Calculated properties

r2SCAN gives PtTi3N2 [P63/mmc] a ρλ product along the least favorable axis of 20.4 ×10⁻¹⁶ Ω m².
PBEsol predicts that Ga₃AuSr [I4mm, tetragonal] has a wavenumber of the lowest-lying optical phonon at the Brillouin zone centre (negative if imaginary) of 65.93 cm^-1, a basal-plane resistivity due to electron-phonon scattering at 300 K of 13.89 μΩ·cm, a phonon-induced electrical resistivity in the c direction at 300 K of 18.40 μΩ·cm, an electron-phonon interaction constant lambda of 0.456 and a mean free path le of conduction electrons at 300 K of 9.026 nm.
PET-MAD-S 1.6 (machine-learned potential) gives BaIrSn [P4/nmm] a volume of 28.6 Å³ per atom.
HSEsol gives the (11-20) surface plane of Zr₃N [R-3c, rhombohedral] (film thickness 14.0 Å) a vacuum work function of 3.09 eV.
PBEsol predicts that ordered Ba₀.₅Ca₀.₅IrGe₃ [Amm2, orthorhombic] (under 12 GPa pressure) (remark: without LO-TO splitting) has a maximum zone-center phonon frequency (no LO-TO splitting) of 297 cm^-1.
PBEsol gives TlBa₂RbI₆ [R3, rhombohedral] a volume of 51.1 Å³ per atom.
vdW-DF3-opt1 predicts that a sheet of ZrS2 [R-3m] (4 layers) has a surface electron affinity (EA) of 5.72 eV.
r2SCAN gives In₂La₂BaS₇ [Pbam, orthorhombic] (remark: without LO-TO splitting) a maximum zone-center phonon frequency (no LO-TO splitting) of 332 cm^-1.
r2SCAN+rVV10 predicts that LaPI [C2/m, monoclinic] has a zz component of the La electric-field-gradient tensor in its principal axis system of 5.73 ×10²¹ V/m², a quadrupole asymmetry parameter for lanthanum of 0.23, an absolute value of the nuclear quadrupole coupling constant of lanthanum of 28.6 MHz, a highest ν_NQR(La) of 6.08 MHz, a zz component of the P electric-field-gradient tensor in its principal axis system of 10.2 ×10²¹ V/m² and a quadrupole asymmetry parameter for phosphorus of 0.25.
PET-OMat-S (machine-learned potential) predicts that Co₅Pd₄Fe₄ [I4/m, tetragonal] has an E_f of -0.01 eV/atom.
r2SCAN gives Ni₃Mg₂As [P6₃/mmc, hexagonal] an unscreened Drude plasma frequency ħω_p of 2.78 eV, a minimum principal-axis bare plasma energy ħω_p,min of 2.28 eV, a lowest plasmon energy ħω_pl of 17.02 eV, a −ε′/ε″ (633 nm) of 0.03, a solar absorptance αs (opaque) of 43 % and a visible light transmittance of a 10 nm film of 26 %.
r2SCAN+U+rVV10 predicts that Ni₃MgF₈ [R-3m, rhombohedral] (temperature: 600 K) has a third-order force as a percentage of the second-order force for classical thermal displacements of 29, a % of heat-carrying phonon scattering from 4ph processes of 15 and an off-diagonal contribution to lattice thermal conductivity in percent of 11.
r2SCAN gives CdI2-type titanium ditelluride a degree of current spin polarization (negative when minority-spin dominated) of 0.00 %, a smallest unscreened plasma frequency for any polarisation direction of 2.05 eV, a ħω_p (largest principal component) of 3.39 eV, a resistivity × mean free path (ρλ) of 26.7 10⁻¹⁶ Ω m², a resistivity–mean free path product along the most favorable axis of 21.0 10⁻¹⁶ Ω m² and a resistivity–mean free path product along the least favorable axis of 58.5 10⁻¹⁶ Ω m².
r2SCAN predicts that NiNa₂KO₂ [I4/mmm, tetragonal] has a C11 of 81.6 GPa, a C12 of 19.1 GPa, a C13 of 33.7 GPa, a C33 of 71.3 GPa, a C44 of 4.3 GPa and a C66 of 13.7 GPa.
r2SCAN+rVV10 gives the tetragonal Sn(100)/tetragonal Nb₃Si₂(100) interface, fit 3 a work per unit area to separate the interface into two free surfaces of 2.53 J/m^2, a shortest film–substrate distance of 2.68 Å and a work function of the film minus that of the substrate of 0.607 eV.
r2SCAN predicts that RbNb3O8 [Pmmn] has a number of electrons in occupied 4p states per Rb atom of 6.0, a centre of gravity of the occupied Rb 4p states with respect to the top of the valence band of -8.18 eV, a number of electrons in occupied 4d states per Nb atom of 2.5, a centre of gravity of the occupied Nb 4d states with respect to the top of the valence band of -3.22 eV, a number of electrons in occupied 2p states per O atom of 4.8 and a centre of gravity of the occupied O 2p states with respect to the top of the valence band of -2.01 eV.
PET-MAD-S 1.6 (machine-learned potential) predicts that In4Pb [P-3m1] has an E_f of 0.02 eV/atom. In the lab, In0.8Pb0.2 (alloy, I4/mmm) shows a formation enthalpy of 0.7949 kJ/mol (315 K, liquid tin solution calorimetry).
r2SCAN gives Au3BiTe4 [C2/m] (remark: without LO-TO splitting) a maximum zone-center phonon frequency (no LO-TO splitting) of 167 cm^-1.
r2SCAN+rVV10 gives Mg-site Sn (Sn_Mg) (site 1 of 2) in Pt₁₂WMg₃ [P4/mmm, tetragonal] (substituted fraction x = 1/6) a density of states N(E) averaged over approximately EF ± 0.4 eV of 0.592 states/eV per atom.
r2SCAN predicts that MoPr₂B₂O₉ [P-1, triclinic] has a volume of 12.9 Å³ per atom. In experiments on it, the volume is 12.74 Å³/atom (291 K, diffraction).
r2SCAN+rVV10 predicts that the orthorhombic Ca₂Si(100)/orthorhombic KAs(001) interface has a work per unit area to separate the interface into two free surfaces of 0.66 J/m^2, a shortest film–substrate distance of 2.96 Å and an interfacial dipole shift of 1.35 eV.
r2SCAN+rVV10 predicts that GeSeS [Pmm2] has a phonon free energy at 50 K of 36 meV per atom, a phonon free energy at 100 K of 32 meV per atom, a phonon free energy at 200 K of 13 meV per atom, a phonon free energy at 298 K of -16 meV per atom, a phonon free energy at 600 K of -146 meV per atom and a phonon free energy at 1000 K of -377 meV per atom.
r2SCAN predicts that CaBa₂B₆O₁₂ [R-3c, rhombohedral] has a minimum boron–oxygen bond distance d_min of 1.32 Å, a minimum calcium–oxygen bond distance d_min of 2.37 Å and a minimum barium–oxygen bond distance d_min of 2.78 Å.
r2SCAN with HSE06 band edges gives O-site C (C_O) in wollastonite (calcium metasilicate) [P-1, triclinic] (Wyckoff position 2i (0.27, 0.32, 0.28)) a (+/0) thermodynamic transition level above the valence band edge of 2.75 eV, a donor ionization energy (+/0) of 3.92 eV, an acceptor ionization energy (0/−) of 3.80 eV, a (0/−) thermodynamic transition level below the conduction band edge of 2.86 eV, a (−/2−) thermodynamic transition level above the valence band edge of 5.21 eV and a (−/2−) thermodynamic transition level below the conduction band edge of 1.46 eV.